DFT results

Q: What does r²SCAN give for VRh (space group Cmmm) (-0.8% uniaxial strain along [001])?
A: The lattice constant a is 5.748 Å, the lattice constant b is 6.706 Å, the lattice constant c is 2.766 Å, the density is 9.585 g/cm³, the mean distance to the nearest neighbour is 2.483 Å and the shortest distance from V to its first shell of neighbours is 2.338 Å.

Q: What does BEEF-vdW give for monoclinic Li2ZrO3 (space group C2/c)?
A: The lattice constant a is 5.448 Å, the lattice constant b is 9.093 Å, the lattice constant c is 5.453 Å and the cell angle β is 112.48 degrees.
Experiment gives it a = 5.427, b = 9.031, c = 5.423 Å (powder X-ray diffraction, on the paper's own axes).

Q: What does r²SCAN give for Nb7Ta4 (space group P-1, #2)?
A: The lattice constant a is 2.869 Å, the lattice constant b is 7.189 Å, the lattice constant c is 9.771 Å, the density is 11.50 g/cm³, the mean distance to the nearest neighbour is 2.839 Å and the shortest distance from Ta to its first shell of neighbours is 2.844 Å.

Q: What does r²SCAN give for FeMn5C2 (space group Pmn21, #31) (at 4 GPa)?
A: The lattice constant a is 6.551 Å, the lattice constant b is 4.895 Å, the lattice constant c is 4.386 Å, the density is 8.373 g/cm³, the mean distance to the nearest neighbour is 1.951 Å and the shortest distance from C to its first shell of neighbours is 1.927 Å.